Computed values

Experiment gives ErPO4 (I41/amd) a volume of 11.73 Å³/atom (diffraction). At the RPBE level, erbium phosphate (I41/amd, No. 141) shows an atomic volume of 12.4 Å³/atom. At the r2SCAN level, NiSrH3 (P63/mmc, No. 194) shows a variation of reflectance R with polarisation at 633 nm of 6 points, an imaginary part of the interband dielectric function averaged over 800–2500 nm of 11.8, a volume-normalized absorption cross-section of a small spherical particle in water, averaged over λ = 700–1350 nm of 25.4 μm² per μm³ and a volume-normalized absorption cross-section of a small spherical particle in water, averaged over λ = 400–700 nm of 17.4 μm² per μm³. According to r2SCAN with spin–orbit coupling, n-type carriers in potassium tetrachloroplatinate (P4/mmm, No. 123) has a Seebeck coefficient at 900 K and a carrier concentration of 1e+18 cm⁻³ of -686 μV/K, a Seebeck coefficient at 900 K and a carrier concentration of 1e+19 cm⁻³ of -488 μV/K, a Seebeck coefficient at 900 K and a carrier concentration of 1e+20 cm⁻³ of -292 μV/K and a Seebeck coefficient at 900 K and a carrier concentration of 1e+21 cm⁻³ of -111 μV/K. At the HSE06 level, the Mg2Ba3 (1 0 1) surface (P4/mmm, No. 123) (8.4 Å thick layer) (remark: doubtful) shows a D(E) averaged from about 0.2 eV below to about 0.2 eV above EF of 1.004 states/eV per atom. According to r2SCAN+U, VNbO4 (P21/c, No. 14) has an electron effective mass for density of states calculations of 1.5 m0, a CB effective density of states at 300 K of 4.5e+19 per cm³, an energy separation to the next conduction band of the same spin of 0.02 eV, an effective hole mass of 6.6 m0, a valence-band density-of-states effective mass of 11 m0 and a 300 K effective density of valence-band states NV of 8.7e+20 per cm³. At the r2SCAN with HSE06 band edges level, substitutional tin on the indium site in In2Ba3O6 (I4/mmm, No. 139) (growth conditions giving the lowest defect formation energy) shows a charge-state +1 formation energy (EF at the VB maximum) of -1.52 eV and a charge-state 0 formation energy (EF at the VB maximum) of 0.57 eV. According to r2SCAN, In2Y2La (P-1, No. 2) has an average QTAIM charge of La of 1.12 e, an average QTAIM charge of Y of 1.07 e and an average QTAIM charge of In of -1.63 e. According to r2SCAN, PrCo2Ge2 (I4/mmm) has a highest phonon frequency ω_max of 277 cm-1, an average phonon frequency of 175 cm-1, a TD derived from the average phonon frequency of 335 K, a largest phonon band gap of 0 cm-1, a zero-point energy correction of 32.5 meV/atom and an isochoric specific heat capacity (298 K) of 0.289 J/(g K). At the r2SCAN+rVV10 level, DyCsS2 (R-3m, No. 166) (300 K) shows a grain-interior phonon thermal conductivity parallel to a at 100 nm grain size of 3.4 W/mK, a lattice thermal conductivity along the b axis within a single 100 nm grain of 3.4 W/mK and a lattice thermal conductivity κL of an individual 100 nm crystallite along the c axis of 1.8 W/mK. Experiment gives BeCl2(H2O)4 (phase not stated) a refractive index of 1.513 (at 589 nm, middle principal value). At the r2SCAN+rVV10 shifted to the HSE06 gap level, BeCl2·4H2O (P21/c, No. 14) shows a refractive index n along [010] at λ = 589 nm of 1.54, a n(589 nm) nearly ⊥ ab of 1.55 and a n(589 nm) at 5° from the a axis of 1.56. At the r2SCAN with spin–orbit coupling level, mobile holes (h⁺) in Sc4O4Se3 (Amm2, No. 38) (remark: The undoped crystal's own electrons and holes change the coefficient by 10 μV/K or more up to 10¹⁸ per cm³ at 900 K, and the second set's often at heavier doping and lower temperature too. Those values hang on the gap, and on giving electrons and holes the same relaxation time. r2SCAN usually makes a gap too narrow. HSE06 gives these bands a gap of 1.39 eV) shows a Seebeck coefficient at 900 K and a carrier concentration of 1e+18 cm⁻³ of 391 μV/K, a Seebeck coefficient at 900 K and a carrier concentration of 1e+19 cm⁻³ of 484 μV/K, a Seebeck coefficient at 900 K and a carrier concentration of 1e+20 cm⁻³ of 292 μV/K and a Seebeck coefficient at 900 K and a carrier concentration of 1e+21 cm⁻³ of 110 μV/K. According to r2SCAN, Pt5TiSb (P4/mmm, No. 123) (remark: metallic, and in good metals electrons carry most of the heat) has a bulk-to-shear modulus ratio of 3.36, a longitudinal wave velocity of 4.16 km s⁻¹, a transverse sound velocity of 1.92 km s⁻¹, a mean sound speed of 2.16 km s⁻¹, a Debye temperature of 251 K and a minimal lattice thermal conductivity (k_min) of 0.67 W/mK. According to r2SCAN, Sr4Ru3O10 (Cmce) has a mean phonon frequency ⟨ω⟩ for Sr atoms of 130 cm-1, a mean phonon frequency ⟨ω⟩ for Ru atoms of 248 cm-1 and a mean phonon frequency ⟨ω⟩ for O atoms of 378 cm-1. At the r2SCAN with HSE06's shift level, melt-quenched amorphous Zr28.3Ti5O66.7 (remark: a learned potential made the glass) shows a calculated Eg (Tauc) of 4.462 eV and a n at 633 nm of 2.236. According to r2SCAN with spin–orbit coupling, Sn2AgTeS3 (R-3m, No. 166) (remark: The undoped crystal's own electrons and holes change the coefficient by 10 μV/K or more up to 10¹⁹ per cm³ at 300 K, up to 10²⁰ at 600 K and up to 10²¹ at 900 K, and the second set's often at heavier doping and lower temperature too. Those values, of which some even have their sign reversed, hang on the gap, and on giving electrons and holes the same relaxation time. r2SCAN usually makes a gap too narrow. HSE06 gives these bands a gap of 0.49 eV) has an intrinsic conductivity normalised by the relaxation time τ at 300 K of 0.23 ×10¹⁸ per Ω m s, an intrinsic conductivity normalised by the relaxation time τ at 600 K of 2.7 ×10¹⁸ per Ω m s and an intrinsic conductivity normalised by the relaxation time τ at 900 K of 7.1 ×10¹⁸ per Ω m s. According to r2SCAN+rVV10, 1L ZrSe2 supported on 1T-TaS2 has an unrelaxed interfacial cleavage energy of 0.275 J/m2, an equilibrium interlayer distance deq of 3.258 angstrom and a WF of the contact of 5.179 eV. At the RPBE level, the MnTiB3 (0 1 0) surface (Cmcm, No. 63) shows a ΔE_H (RPBE) of -0.03 eV, a ΔE_ads(OH) at the RPBE level of -0.27 eV and an E_ads(H) − E_ads(OH) (RPBE) of 0.24 eV. According to r2SCAN, Sn2Au3Ca3 (Cmcm, No. 63) has an interband part of Im ε(ω) at a photon energy of 3 eV of 7.9 and an interband part of Im ε(ω) at a photon energy of 5 eV of 5.2. At the r2SCAN level, Sn7Mn2Y3 (Cmmm, No. 65) shows a mean Bader basin volume V_Bader of Y of 18.3 Å^3, a mean Bader basin volume V_Bader of Mn of 16.3 Å^3 and a mean Bader basin volume V_Bader of Sn of 30.0 Å^3. At the r2SCAN+rVV10 level, ZrHfSeS5 (Pm, No. 6) shows a vibrational Helmholtz free energy at 50 K of 41 meV/atom, a vibrational Helmholtz free energy at 100 K of 38 meV/atom, a vibrational Helmholtz free energy at 200 K of 23 meV/atom, a vibrational Helmholtz free energy at 298 K of -2 meV/atom, a vibrational Helmholtz free energy at 600 K of -119 meV/atom and a vibrational Helmholtz free energy at 1000 K of -333 meV/atom. According to PBEsol, substitutional palladium on the nickel site in NiIr3 (P4/mmm, No. 123) (1-in-8 replacement) has a D(E) averaged from about 0.4 eV below to about 0.4 eV above EF of 1.155 states/eV per atom. Experiment gives CuInS2 (P-4m2) a = 3.932, c = 5.498 Å (single crystal, single-crystal X-ray diffraction). Experiment gives CuInS2 (roquesite, I-42d) a density of 4.74 g/cm³ (X-ray density). According to HSE06, CuAu-ordered copper indium sulfide (P-4m2, No. 115) has an a-axis length of 3.949 angstrom, a unit-cell edge length c of 5.523 angstrom, a mass per unit volume of 4.676 g/cc, an average nearest-neighbor distance ⟨dNN⟩ of 2.377 angstrom, a shortest center-to-vertex distance in the Cu coordination polyhedron of 2.343 angstrom and a first-shell Cu bond distance (max.) of 2.343 angstrom. According to HSE06, K3NbBr2Cl6 (C2/m) has a calculated minimum direct band gap of 1.89 eV, a calculated band gap including spin-orbit coupling of 1.74 eV and a calculated lowest direct energy gap with spin–orbit effects of 1.74 eV. According to r2SCAN+U+rVV10, CrVF8 (P-1) has a net spin moment of 0.00 μ_B/atom.